Simulation summary

1. Ir<sub>2</sub>Si in #225: r²SCAN states at the Fermi level per eV per atom of its element (Ir 5d) 0.93, states at the Fermi level per eV per atom of its element (Si 3p) 0.22
2. CoGeZr<sub>2</sub> in #11: r²SCAN elastic constant (C46) -4.0 GPa
3. F<sub>7</sub>Na<sub>3</sub>W in #8: r2SCAN+U site moments (W) 0.98 μB
4. TeSeO4 in Pmc21: r²SCAN volume 15 Å³/atom; vs measured: TeSeO4 (P1): volume = 15.14 Å³/atom (diffraction)
5. Ag8CuSb3 in P3m1: HSE06 (remark: doubtful) density of states within about 0.4 eV of the Fermi level 0.296 states/eV per atom
6. BaPdPt<sub>2</sub> in #166: r²SCAN absorption of a small sphere in water (400 to 700 nm) 16 μm²/μm³, absorption of a small sphere in water (700 to 1350 nm) 5.1 μm²/μm³
7. FeTe in #67: r2SCAN+rVV10 hole density of states mass 2.6 m_e, effective density of valence states at 300 K 1e+20 per cm³, distance to the next valence band of its spin 0.86 eV
8. Tb2S3 in Pnma: r²SCAN nearest neighbours (Tb–S) 2.73 Å
9. As<sub>4</sub>Nb<sub>12</sub>Te<sub>12</sub>Tl in #8: r2SCAN+rVV10 density 7.73 g/cm³, energy above competing phases -2 meV/atom, cohesive energy 4.97 eV/atom, states at Fermi level 0.36 per eV per atom
10. ordered Ba<sub>0.5</sub>Sr<sub>0.5</sub>O in #166: r2SCANh (remark: without LO-TO splitting) highest zone-center phonon frequency 417 cm-1
11. CoFeIr<sub>2</sub>Mg<sub>2</sub>Ta<sub>2</sub> in #115: r²SCAN (remark: metallic, and in good metals electrons carry most of the heat) bulk over shear modulus 1.93, longitudinal sound speed 4.75 km/s, transverse sound speed 2.63 km/s, mean sound speed 2.93 km/s, Debye temperature 356 K, minimum lattice thermal conductivity 0.93 W/(m K)
12. Ca2ScAgS4 in P2/m: MACE-MPA-0 (machine-learned potential) shear modulus (Hill average) 27.40 GPa, Young's modulus (Hill average) 71.50 GPa, Poisson's ratio (Hill average) 0.305, longitudinal speed of sound in a polycrystal 5.266 km/s, transverse speed of sound in a polycrystal 2.791 km/s, elastic Debye temperature 334.9 K
13. GaMo<sub>4</sub>S<sub>4</sub>Se<sub>4</sub> in #216, (511) surface plane: r²SCAN surface energy 0.6 J/m2
14. F<sub>4</sub>Ge in #217, under 2 GPa pressure: HSE06+D3 lattice constant a 5.211 Å, density 3.489 g/cm³, mean distance to the nearest neighbour 1.688 Å, shortest distance from Ge to its first shell of neighbours 1.688 Å, longest distance from Ge to its first shell of neighbours 1.688 Å, change in volume -13.84 %; vs measured: F4Ge (I-43m) at ambient pressure: density = 3.148 g/cm³ (solid); F4Ge (cubic, I-43m) at ambient pressure: a = 5.485 Å (213 K)
15. interstitial fluorine segregated at the TiSi(010)/Si(110) interface, 2D concentration of 1.59×10¹⁴ atoms per cm²: r²SCAN (remark: another sort of site lies lower; the contact is strongly strained; an idealized interface; this method failed its lab check) energy relative to the main interface site (as an interstitial, in the interior of Si) 1.76 eV, energy relative to the main interface site (in place of Si, in the first atomic layer of Si) -0.07 eV, energy relative to the main interface site (as an interstitial, in the interface) 0.00 eV, energy relative to the main interface site (in place of Si, in the interface) -0.01 eV, energy relative to the main interface site (as an interstitial, in the interior of TiSi) 2.92 eV, energy relative to the main interface site (in place of Si, in the interior of TiSi) 2.06 eV
16. K<sub>2</sub>O<sub>7</sub>Si<sub>2</sub>Sn<sub>2</sub> in #164, 600 K: r²SCAN median free path (heat carriers) 8.7 nm, median speed (heat carriers) 2.8 km/s, median lifetime (heat carriers) 3.3 ps
17. Rb2PbCl4 in C2/m: HSE06 (remark: doubtful: it relaxed to a cell whose proportions differ from the given one's by over 8%) calculated smallest direct gap 4.470 eV
18. Hf<sub>2</sub>S(0001) (P6<sub>3</sub>/mmc)/Dy<sub>2</sub>O<sub>3</sub>(110) (Ia-3) junction: r2SCAN+rVV10 shortest distance across 2.03 Å, interface dipole 3.12 eV
19. GeS<sub>0.5</sub>Se<sub>1.5</sub> in #122, random substitutional alloy: HSE06 calculated band gap 2.5 eV
20. Li<sub>2</sub>SiZn in #164, Al<sub>Zn</sub>, 1 out of 18: WC (remark: doubtful: it includes the strain energy of another functional's geometry) substitution energy 0.3 eV
21. Ba<sub>2</sub>CN<sub>2</sub>O in #166: PBEsol lowest optical phonon at the zone centre (negative if imaginary) 49.12 cm⁻¹, mean electronic relative permittivity 3.776, long-wavelength refractive index (mean over directions) 1.943, birefringence (extraordinary less ordinary index) 0.283
22. SSc<sub>2</sub>Se<sub>2</sub> in #71, 600 K: r²SCAN lattice thermal conductivity within one 100 nm grain (a) 4.0 W/(m K), lattice thermal conductivity within one 100 nm grain (b) 3.7 W/(m K), lattice thermal conductivity within one 100 nm grain (c) 1.6 W/(m K)
23. PtSi/Si(111), with Sr segregation: r²SCAN interface energy 0.47 J/m²
24. Bi<sub>3</sub>Se<sub>4</sub> in #166: r2SCAN+rVV10 nearest neighbours (Bi–Se) 2.85 Å
25. AgCuIn<sub>2</sub>S<sub>4</sub> in #121: HSE06 calculated band gap 1.1 eV
26. Mo<sub>3</sub>S<sub>6</sub>Te<sub>2</sub>W in #187: r2SCAN+rVV10 formation energy -0.7 eV/atom
27. BiCa<sub>2</sub>Na<sub>3</sub>O<sub>6</sub> in #70, 600 K: r²SCAN frequency below which heat is carried (50%) 52 cm-1, frequency below which heat is carried (90%) 184 cm-1
28. AgBrI<sub>5</sub>Sr in #1: PBEsol volume 40 Å³/atom
29. Cl<sub>4</sub>RbTi in #15: r2SCAN+U+rVV10 shifted to the HSE06 gap refractive index at long wavelengths 1.72, electronic permittivity 2.95, refractive index at 589 nm 1.76, birefringence at long wavelengths 0.062, birefringence at 589 nm 0.075, onset of direct absorption at 1 per μm 2.99 eV
30. Ca<sub>2</sub>Cu<sub>2</sub>Zn in #71: r²SCAN plasma frequency 5.02 eV, rms Fermi velocity 6.00 ×10⁵ m/s, resistivity times mean free path 12.7 ×10⁻¹⁶ Ω m², lowest plasma frequency 3.65 eV, highest plasma frequency 6.18 eV, resistivity times mean free path along best axis 8.72 ×10⁻¹⁶ Ω m²
31. AgCsHgSe<sub>2</sub> in #67: r2SCAN+rVV10 electrons per atom (filled shells, Cs 5p) 6.0, band centre from the valence band top (filled shells, Cs 5p) -8.51 eV, electrons per atom (filled shells, Ag 4d) 9.8, band centre from the valence band top (filled shells, Ag 4d) -3.57 eV, electrons per atom (filled shells, Hg 5d) 10, band centre from the valence band top (filled shells, Hg 5d) -6.57 eV
32. BaSrBiSbO6 in R3: r²SCAN elastic constant (C11) 209 GPa, elastic constant (C12) 112 GPa, elastic constant (C13) 83.8 GPa, elastic constant (C33) 192 GPa, elastic constant (C44) 29.4 GPa, elastic constant (C14) -13.1 GPa